First-principles data

- orthorhombic GeO₈Sn₃ in Immm, No. 71: r2SCAN highest polar longitudinal frequency 790 cm-1
- Ta₄AlC₃(0001) (P6₃/mmc)/Al₂O₃(0001) (R3̄c): r2SCAN+rVV10 (remark: this method failed a lab check: work of separation) work of separation 1.41 J/m²
- Al0.5625Ga0.4375N/In0.125Al0.875N on ZnO(0001): HSE06 + SOC electron barrier from the first layer into the second 0.0225 eV, calculated first layer's gap 3.95 eV, calculated second layer's gap 4.15 eV
- tetragonal In₂Po₄Ra in I422, No. 97: r2SCAN+rVV10 shifted to the HSE06 gap refractive index at 589 nm (across c) 4.20, refractive index at 589 nm (along c) 4.90
- hexagonal FeGeHf in P6̄2m, No. 189: r2SCAN bulk modulus 146 GPa
- rhombohedral As₂PoTe₂ in R3̄m, No. 166: r2SCAN+D4 net moment 0.00 μB/atom
- trigonal LuOsPd in P3m1, No. 156: r2SCAN net moment 0.00 μB/atom
- C8O4Se2 in Pnnm: r2SCAN+rVV10 volume 14.5 Å³/atom; vs experiment: volume 15.39 Å³/atom (diffraction)